First-principles data

- ordered Mg₀.₅Hg₀.₅Se in #115, at 300 K: r²SCAN+rVV10 a-axis κ_ph within one 100 nm crystallite 1.2 W/(m K), grain-interior phonon thermal conductivity parallel to b at 100 nm grain size 1.2 W/(m K), lattice thermal conductivity κ_L of an individual 100 nm crystallite along the c axis 0.55 W/(m K)
- Au₃NbSeTe₃ in #160: DFT (PBEsol) (remark: doubtful) static relative permittivity 11.6
- C₁₈H₁₆FNO in #4: r²SCAN+rVV10 average volume per atom 9.1 A^3/atom
- amorphous silicon-oxygen-hydrogen (58 at.% Si, 5 at.% O and 37 at.% H, mass density 1.886 g cm⁻³): r²SCAN+rVV10 (remark: a learned potential made the glass) Young's modulus 54.295 GPa, mean coordination number (MCN) 3.828, average nearest-neighbor bond length 2.276 Å, formation energy E_f -0.049 eV/atom, hydrostatic pressure 1.275 GPa
- Sr₃SeO₆ in #148: r²SCAN0 calculated electronic band gap 5.87 eV
- Sc₂Pd₃ in #63: r2SCAN meta-GGA stiffness coefficient c11 178 GPa, stiffness coefficient c12 117 GPa, stiffness coefficient c13 82.4 GPa, stiffness coefficient c22 181 GPa, stiffness coefficient c23 95.4 GPa, stiffness coefficient c33 187 GPa
- hexagonal Ti₅Si₃(101̄0) with a cubic ScS(100) overlayer: r²SCAN+rVV10 W_sep 2.24 J/m2, minimum atom–atom distance between film and substrate 2.44 Å, work function of ScS minus that of Ti₅Si₃ -0.689 eV
- Sc₆RhSn₂ in #189: r2SCAN meta-GGA imaginary part of the interband dielectric function at 3 eV 12, imaginary part of the interband dielectric function at 5 eV 8.6
- Mg₂TaIr₃ in #65: r2SCAN meta-GGA shear modulus 98.4 GPa, Young's modulus 252 GPa, Poisson's ratio 0.28, theoretical density 14.6 g/cm3, bulk modulus 192 GPa, universal anisotropic index 0.46
- In₂SiS₃ in #2: r²SCAN + spin-orbit coupling (remark: The undoped crystal's own electrons and holes change the coefficient by 10 μV/K or more up to 10¹⁸ per cm³ at 900 K, and the second set's often at heavier doping and lower temperature too. Those values hang on the gap, and on giving electrons and holes the same relaxation time. r2SCAN usually makes a gap too narrow. HSE06 gives these bands a gap of 1.02 eV) 600 K intrinsic carrier concentration 2.9e+16 cm⁻³, 900 K intrinsic carrier concentration 7.2e+17 cm⁻³
- MnFeSi in #189, (101̄0) face, 5.5 Å film: HSE06 hybrid DFT magnetic moment 1.95 Bohr magnetons per atom
- La₄PtSe₃ in #166: HSE06 hybrid DFT calculated electronic band gap 0.00 eV
- cubic Rh(100)/tetragonal SrTiN₂(001) interface: r²SCAN+rVV10 with HSE06 band edges (remark: this method failed a lab check: a barrier's change between two metals on one substrate) Schottky barrier Φ_n 0.305 eV, Schottky barrier Φ_p 1.61 eV
- Ti2I5Br in Amm2, +3% biaxial strain in the (001) plane: r²SCAN+D3(BJ) calculated direct gap E_g,dir 0.448 eV
- strontium thioindate (SrIn₂S₄) in #70, vacant sulfur site, site 32h at 0.0 0.09 0.5: HSE06 hybrid DFT (remark: further charges may be stable) (2+/0) transition level above the valence band 1.63 eV, (2+/0) transition level below the conduction band 1.58 eV, (0/-) acceptor level above the valence band 3.10 eV, (0/-) acceptor level below the conduction band 0.12 eV
- magnesium orthotellurate (Mg₃TeO₆) in #148: derived from HSE06, and from the study of self-trapping (r²SCAN+rVV10, with the carrier's self-interaction removed), with any spin-orbit correction calculated bandgap with any SOC correction, minus the depth of the electron polaron level 3.16 eV
- FeIn₂Si in #11, no spin: r2SCAN meta-GGA theoretical density 7.04 g/cm3, cohesive energy (E_coh) 3.65 eV/atom, electronic DOS g(E_F) 0.272 per eV per atom
- Sr₃NpO₆ in #148, 237Np Mössbauer spectrum: r2SCAN meta-GGA mean isomer shift δ with respect to NpAl₂ -61 mm/s
- AlGaSb (31.25% Al)–In₀.₂₅Al₀.₇₅As₀.₃₁₂₅Sb₀.₆₈₇₅ heterointerface, strained to GaSb (001): HSE06 + spin-orbit coupling CBO (In₀.₂₅Al₀.₇₅As₀.₃₁₂₅Sb₀.₆₈₇₅ − Al₀.₃₁₂₅Ga₀.₆₈₇₅Sb) 0.100 eV, VBO (Al₀.₃₁₂₅Ga₀.₆₈₇₅Sb − In₀.₂₅Al₀.₇₅As₀.₃₁₂₅Sb₀.₆₈₇₅) 0.336 eV, calculated band gap E_g of Al₀.₃₁₂₅Ga₀.₆₈₇₅Sb 0.984 eV, calculated band gap E_g of In₀.₂₅Al₀.₇₅As₀.₃₁₂₅Sb₀.₆₈₇₅ 1.419 eV
- Sr4Cu2O7 in P21/c: r2SCAN meta-GGA Pugh's ratio B/G 1.75, longitudinal speed of sound 5.86 km/s, transverse wave speed c_T 3.34 km/s, mean sound velocity v_m 3.71 km/s, T_D 460 K, κ_L,min 1.2 W/(m K)
- FeIr₂ in #63: r2SCAN meta-GGA B_0 282 GPa
- CuTa₂S₄ in #156: r²SCAN+rVV10 average Bader volume per Cu atom 12.7 Å^3, average Bader volume per Ta atom 13.0 Å^3, average Bader volume per S atom 21.1 Å^3
- bixbyite indium sesquioxide: r²SCANh (remark: without LO-TO splitting) highest phonon wavenumber at q = 0 (without LO–TO splitting) 633 1/cm; vs measured: highest zone-centre phonon = 636.2 cm⁻¹ (cubic bixbyite, single crystal, 10 K, Raman spectroscopy)
- ZrNiAl in #62: r2SCAN meta-GGA number of electrons in occupied 4d states per Zr atom 3.1, centre of gravity of the occupied Zr 4d states with respect to the Fermi energy -2.14 eV, number of electrons in occupied 3d states per Ni atom 8.8, centre of gravity of the occupied Ni 3d states with respect to the Fermi energy -2.38 eV, number of electrons in occupied 3p states per Al atom 2.5, centre of gravity of the occupied Al 3p states with respect to the Fermi energy -2.85 eV